Mg₂HgCdSe₄ (space group I4̄2m), Li incorporated on the Hg sublattice (LiHg), at the allowed chemical potentials that minimize its formation energy by r2SCAN+rVV10 with HSE06 band edges (remark: further charges may be stable) → defect formation energy with E_F halfway between the VBM and CBM 0.36 eV
Cu₂MgSiS₂Te₂ (space group Fmm2) by DFT (PBEsol) → polycrystalline shear wave velocity 2.248 km s⁻¹, Debye temperature derived from elastic moduli 267.0 K
La4AsTe2Se (space group P2/m) by r2SCAN+rVV10 → As-site V_zz -0.65 ×10²¹ V/m², asymmetry parameter η of the As EFG tensor 0.72, magnitude of e²qQ/h at the As site 4.88 MHz, frequency of the uppermost As NQR line 2.65 MHz, Se-site V_zz -0.68 ×10²¹ V/m², asymmetry parameter η of the Se EFG tensor 0.09
wurtzite manganese(II) oxide by hybrid DFT (HSE06) → calculated band gap 1.96 eV [experiment: MnO (Fm-3m): band gap 3.9 eV]
AgIn₅ (space group Cmmm) by DFT (r2SCAN) (remark: elastically unstable) → calculated density 7.79 g/cm³
Im3̄m Ta (110) grown on P4₂/mnm V₈N (100) by r2SCAN+rVV10 → ideal work of separation 5.33 J m-2, shortest nearest-neighbour distance across the interface 2.53 Å, ΔΦ (Ta relative to V₈N) 0.06 eV
Tl₃HfF₇ (space group R3m) by DFT (r2SCAN) → enthalpy of formation -2.94 eV/atom
SrGaPuO₅ (space group C2/c) by DFT (r2SCAN) → m_h at 3° to [001] 2.0 m_0, hole effective mass m_h* at 3° from the (100) normal 3.7 m_0
MgAuIn (space group F4̄3m) by DFT (r2SCAN) → DOS within ~0.2 eV of E_F 0.378 states/eV per atom, mean Fermi velocity ⟨v_F⟩ 11.15 10⁵ m/s, direction-averaged Drude plasma frequency 7.599 eV, directionally averaged resistivity–mean free path product 10.05 10⁻¹⁶ Ω m²
Rb₂P₂S₆ (space group Immm), p-type conduction by r2SCAN + spin-orbit coupling → largest ratio of power factor to scattering time at 300 K 14 ×10¹⁰ W/(m K² s), largest ratio of power factor to scattering time at 600 K 25 ×10¹⁰ W/(m K² s), largest ratio of power factor to scattering time at 900 K 34 ×10¹⁰ W/(m K² s)
MgBeO₂ (space group Pna2₁), Be interstitial (Beᵢ) by r2SCAN with HSE06 band edges (remark: further charges may be stable) → no. of unpaired electrons for defect charge +2 0.00, no. of unpaired electrons for defect charge +1 1, no. of unpaired electrons for defect charge 0 0.00
amorphous Ga0.8Zr0.2O1.6 on 4H-SiC by r2SCAN with hybrid band edges (remark: a learned potential made the glass) → valence band offset of 4H-SiC with respect to Ga₀.₈Zr₀.₂O₁.₆ 2.303 eV
NaBaNbS₄ (space group P2₁/c) by r2SCAN+rVV10 → Ba 5p PDOS per atom integrated over occupied states 6.0, occupied Ba 5p band centre relative to the VBM -11.63 eV, Nb 4d PDOS per atom integrated over occupied states 3.9, S 3p PDOS per atom integrated over occupied states 4.8, occupied S 3p band centre relative to the VBM -1.55 eV
CaPdF₄ (space group I4/mcm) by DFT (r2SCAN) → K_0 86 GPa
Ce₂N₂Se (space group P3̄m1) by DFT (r2SCAN) → wavenumber ν̃ of the most intense IR line 313 cm-1, integrated IR intensity (strongest peak) 6514 km/mol, total infrared intensity 9444 km/mol, maximum polar-mode LO frequency ω_LO 566 cm-1
LiMoS2 (space group P-1) by HSE06 + spin-orbit coupling → intrinsic conductivity normalised by the scattering time τ along the axis of highest σ at 900 K 0.0015 ×10¹⁸ per Ω m s, undoped σ/τ along the second-best conducting axis at 900 K 0.00064 ×10¹⁸ per Ω m s, undoped electrical conductivity over relaxation time along the third principal axis at 900 K 0.00024 ×10¹⁸ per Ω m s
VAu₂Zn (space group P4/mmm) by r2SCAN + spin-orbit coupling → MAE/V -1.75 MJ/m³, magnetic anisotropy energy (MAE) -0.70 meV per magnetic atom
BaCo₂P₂ (space group I4/mmm) by r2SCAN + spin-orbit coupling → MAE/V -0.30 MJ/m³, magnetic anisotropy energy (MAE) -0.084 meV per magnetic atom, spin contribution to the magnetization 0.13 T
t-hafnium oxide by DFT (r2SCAN) → vibrational free energy at 50 K 66 meV/atom, vibrational free energy at 100 K 64 meV/atom, vibrational free energy at 200 K 54 meV/atom, vibrational free energy at 298 K 36 meV/atom, vibrational free energy at 600 K -55 meV/atom, vibrational free energy at 1000 K -230 meV/atom
calcium thiosilicate (Ca₂SiS₄) (space group P2₁) by DFT (r2SCAN) → Si 3p PDOS per atom integrated over occupied states 2.3, S 3p PDOS per atom integrated over occupied states 5.0, occupied S 3p band centre relative to the VBM -1.88 eV
Mg₂VN₃ (space group Cmc2₁), Si incorporated on the vanadium sublattice (Si_V) by r2SCAN with HSE06 band edges (remark: further charges may be stable) → zero-phonon line for electron capture in charge state 0 2.19 eV, Franck–Condon shift for electron capture at charge 0 0.55 eV, average phonon energy for electron capture in charge state 0 71 meV, Huang–Rhys factor S (lower bound, electron capture, q = 0) 7.8, classical barrier for nonradiative electron capture in the 0 charge state 1.21 eV, luminescence band maximum for radiative capture of an electron by the defect with charge 0 1.63 eV
Sc6Rh2Pd (space group Fmmm) by DFT (r2SCAN) → Fermi-level density of states 0.55 per eV per atom
LaCo₂F₇ (space group P2₁/c) by r2SCAN+U → calculated density 5.34 g/cm³, decomposition energy (negative if stable) 81 meV/atom
Cs₂SbCl₄F₂ (space group P1̄) by r2SCAN+rVV10 → average electron effective mass 5.70 m_0